First-principles data

crystal & symmetry & case & theory & remark & surface ionization energy [eV] & observed \\
\hline
(001) natisite-type GeNa2O5Ti surface & - & terminated by half a plane of Na, with O beneath, from the bulk band edges & HSE & - & 4.45 & - \\
(01-12) rhombohedral O16Sr2Zr7 surface & R-3 & O-terminated, with O, O, Zr and Sr beneath, from the bulk band edges & r²SCAN & - & 7.17 & - \\
monoclinic B2F8Mg & C2/m & sheet, 1L & HSE12s & - & 13.09 & - \\
orthorhombic SnO2 (tin dioxide) & Pnma & (001) slab, 11.3 Å thick film & GGA-PBEsol & - & 8.12 & SnO2 (rutile, P42/mnm): surface ionisation energy = 8.5 eV \\
CuBC4N4 & P-43m & (211) surface, ending in 2 N over 2 C (out of 3 C), CuBCN and 2 N, from the bulk band edges & HSE & - & 8.46 & - \\
(001) triclinic AsBiNiO5 surface & P-1 & terminated by half a plane of BiO, with half a plane of BiO and O beneath, from the bulk band edges & r²SCAN+U & - & 5.65 & - \\
(10-10) trigonal SeTe4Zn5 surface & P3m1 & Zn5Te3Se2-terminated, with Zn5Te5 beneath, from the bulk band edges & r²SCAN+rVV10 & - & 5.27 & - \\
(110) tetragonal AlNaTe2 surface & I4/mcm & - & r²SCAN & - & 4.15 & - \\
(001) tetragonal Nd4Ni3O8 surface & I4/mmm & terminated by half a plane of NiO2, with Nd beneath, from the bulk band edges & r²SCAN+U & 4f levels left out & 5.14 & - \\
(11-20) rhombohedral AlAs4BGa2 surface & R3m & 7.7 Å thick film & r²SCAN & - & 5.31 & - \\
(2-1-11) trigonal B2BiFO4 surface & P3_2 & O-terminated, with O and O beneath, from the bulk band edges & HSE & - & 8.10 & - \\
(0001) rhombohedral Ca8Sb6Sr surface & R-3 & terminated by 3 Ca, with 3 Sb beneath, from the bulk band edges & r²SCAN+rVV10 & - & 3.07 & - \\